Simulation summary

Calculations on Sr2AgZn6Al [C2/m] with r2SCAN yield an absorption of a small sphere in water (400 to 700 nm) of 18 μm²/μm³ and an absorption of a small sphere in water (700 to 1350 nm) of 4.2 μm²/μm³.
With r2SCAN, we obtain for a neutral missing Sn atom (VSn) in chalcopyrite MgSnP2 (Sn-rich) (remark: ends as P on Sn's site beside a vacancy of P) a change of net moment of 0.0 μB.
With r2SCAN, we obtain for the (010) surface plane of gallium orthotantalate [Cmmm] (top layer O, then GaTaO2) a surface energy of 0.44 J/m².
Calculations on SrAgGe2 [P2_1/m] with r2SCAN yield an energy of formation of -0.41 eV per atom.
With r2SCAN, we obtain for ZnCo4Se8 [F-43m] a nearest neighbours (Co–Se) of 2.35 Å and a nearest neighbours (Zn–Se) of 2.40 Å.
Calculations on B33 HfNi [Cmcm] (no spin) with r2SCAN yield an energy of formation of -0.50 eV per atom. Experimentally, HfNi (Cmcm) has a formation enthalpy of -96.7 kJ/mol (by direct synthesis calorimetry).
With PET-OMAD-S+D3(BJ) (machine-learned potential), we obtain for Sr2SBr2 [R-3m] a lowest optical phonon at the zone centre (negative if imaginary) of 60.55 cm⁻¹.
With r²SCAN shifted to the HSE06 gap, we obtain for RbAcSiO4 [P2_1/m] a refractive index at 589 nm (nearly perpendicular to the ab plane) of 1.67, a refractive index at 589 nm (along b) of 1.67 and a refractive index at 589 nm (at 4° from a) of 1.71.
Calculations on hole carriers in thallium tantalum selenide [I-43m] with HSE06 with spin–orbit coupling yield a Seebeck coefficient at 300 K (doping 1e+18 per cm³) of 657 μV/K, a Seebeck coefficient at 300 K (doping 1e+19 per cm³) of 459 μV/K, a Seebeck coefficient at 300 K (doping 1e+20 per cm³) of 264 μV/K and a Seebeck coefficient at 300 K (doping 1e+21 per cm³) of 95 μV/K.
Calculations on C vacancy in C14H12Ag2N8S2 [Aea2] with DD-RSH-CAM yield a transition level above valence band (+1/0) of 0.81 eV and a transition level below conduction band (+1/0) of 3.37 eV.
With r2SCAN, we obtain for LiAuO2 [I4_122] an energy of formation of -1.00 eV per atom.
With r²SCAN+rVV10, we obtain for SrAg2SnSeS3 [P1] a rms displacement at 298 K (Sn, a) of 0.112 Å, a rms displacement at 298 K (Sn, b) of 0.111 Å, a rms displacement at 298 K (Sn, c) of 0.110 Å, a rms displacement at 298 K (Se, a) of 0.136 Å, a rms displacement at 298 K (Se, b) of 0.120 Å and a rms displacement at 298 K (Se, c) of 0.129 Å.
With r2SCAN, we obtain for Ti3O [P312] an electrons per atom (filled shells, Ti 3d) of 2.8, a band centre from the Fermi level (filled shells, Ti 3d) of -1.48 eV, an electrons per atom (filled shells, O 2p) of 4.9 and a band centre from the Fermi level (filled shells, O 2p) of -7.43 eV.
Calculations on a missing Pd atom (VPd) in Ba2CaPd3O6 [Fmmm] (site 16n at 0.16 0 0.15) with HSE06 (remark: further charges may be stable) yield a transition level above valence band (-1/-2) of 0.54 eV and a transition level below conduction band (-1/-2) of 2.52 eV.
Calculations on electrons as charge carriers in Li2Nb4O11 [C2/m] with r²SCAN with spin–orbit coupling yield a Seebeck coefficient at 300 K (doping 1e+18 per cm³) of -617 μV/K, a Seebeck coefficient at 300 K (doping 1e+19 per cm³) of -418 μV/K, a Seebeck coefficient at 300 K (doping 1e+20 per cm³) of -221 μV/K and a Seebeck coefficient at 300 K (doping 1e+21 per cm³) of -51 μV/K.
Calculations on MgZn3Zr4Rh4 [I4mm] (-2.4% uniaxial strain along [001]) with r2SCAN yield a lowest optical phonon at the zone centre (negative if imaginary) of 50.68 cm⁻¹.